Computed values

indium(II) sulfide (space group C2/m); HSE06; calculated least direct gap 2.29 eV; calculated band gap with spin-orbit coupling 1.77 eV; vs experimental value: InS (Pnnm): smallest direct gap = 2.45 eV (single crystal, 290 K, electroreflectance); InS (β, orthorhombic, Pnnm): band gap = 2.07 eV (indirect)
NaPuVBr$_6$ (space group P$\bar{3}$1c); r2SCAN+U+rVV10; calculated least direct gap 1.10 eV; calculated band gap with spin-orbit coupling 0.95 eV
MgMo2O4 (space group Fd-3m); HSE06; calculated least direct gap 2.62 eV; density 5.71 g/cm³; energy above competing phases 121 meV/atom
InGeNbO$_6$ (space group P4$_2$nm); HSE06; calculated least direct gap 3.72 eV; calculated band gap with spin-orbit coupling 3.72 eV